First-principles data

crystal & space group & method & longitudinal sound velocity [km s⁻¹] & speed of sound (shear) [km s⁻¹] & θD [K] & experimental value \\
\hline
rock-salt CZr & - & vdW-DF-cx & 8.30 & 5.04 & 707 & longitudinal speed of sound 8.24 km/s (298 K), Debye temperature 617 K (NaCl type, 298 K, diffraction, X-ray Debye-Waller factors) \\
LaIn3 & Pm-3m & MS2 & 3.60 & 2.02 & 225 & Debye temperature 194 K (calorimetric, specific heat at 1.5-4.2 K) \\